{"formula": "Ba2YGaS5", "sg": "P-1, triclinic", "case": "mobile electrons", "xc": "HSE06+SOC", "600 K Seebeck coefficient when doped to 1e+18 carriers per cubic centimeter [uV/K]": -524, "600 K Seebeck coefficient when doped to 1e+19 carriers per cubic centimeter [uV/K]": -328, "600 K Seebeck coefficient when doped to 1e+20 carriers per cubic centimeter [uV/K]": -148}
{"formula": "YPdAs", "sg": "Pnma, orthorhombic", "case": "mobile electrons", "xc": "HSE06+SOC", "600 K Seebeck coefficient when doped to 1e+18 carriers per cubic centimeter [uV/K]": -8, "600 K Seebeck coefficient when doped to 1e+19 carriers per cubic centimeter [uV/K]": -34, "600 K Seebeck coefficient when doped to 1e+20 carriers per cubic centimeter [uV/K]": -134, "600 K Seebeck coefficient when doped to 1e+21 carriers per cubic centimeter [uV/K]": -74}
{"formula": "SrCuO2", "sg": "Cmcm", "case": "at 7.5 GPa", "observed": "SrCuO2 (Cmcm) at ambient pressure: highest zone-centre phonon 580 cm⁻¹ (single crystal, polarized far-infrared reflectivity fit)", "xc": "r²SCAN", "remark": "without LO-TO splitting", "highest phonon wavenumber at q = 0 (without LO–TO splitting) [1/cm]": 605}
{"formula": "C14H6K2O18Tb2", "sg": "P-1, triclinic", "case": "(001) surface, terminated by O over O and C, from the bulk band edges", "xc": "HSE", "remark": "4f levels left out", "E_vac − E_CBM [eV]": 3.42}
{"formula": "Sc2CuIn3", "sg": "P3m1", "xc": "GGA-PBEsol", "lowest q = 0 optical phonon frequency ν_opt (minus sign if imaginary) [1/cm]": 82.71}
{"formula": "AgAu5In4Sb4", "sg": "P-1, triclinic", "xc": "SevenNet-l3i5 (machine-learned potential)", "enthalpy of formation [eV/atom]": -0.15}
{"formula": "ZrTi4Te8", "sg": "R-3m, rhombohedral", "xc": "r2SCAN+rVV10", "closest Ti–Te contact distance [Å]": 2.75, "closest Zr–Te contact distance [Å]": 2.85}
{"formula": "Cs2MgSn", "sg": "Cmcm", "xc": "r²SCAN", "E_above_hull [meV/atom]": 0.0, "crystal binding energy relative to isolated atoms [eV/atom]": 1.83, "crystal density [g/cm³]": 3.53, "ΔEf with SOC [eV/atom]": -0.253}
{"formula": "lithium tetrafluoroborate", "sg": "P3121, trigonal", "xc": "r²SCAN", "powder SHG coefficient [pm/V]": 0.05, "maximum SHG coefficient d for parallel pump and harmonic polarizations [pm/V]": 0.07, "Miller coefficient [pm/V]": 0.155}
{"formula": "W3Ni2", "sg": "C2/m", "xc": "r²SCAN", "incompressibility [GPa]": 286}
{"formula": "Hf2Pd4In3", "sg": "P-3m1", "xc": "r²SCAN", "enthalpy of formation [eV/atom]": -0.58}
{"formula": "Ca2Cu4AlGe3", "sg": "P-4m2, tetragonal", "xc": "r²SCAN", "incompressibility [GPa]": 87}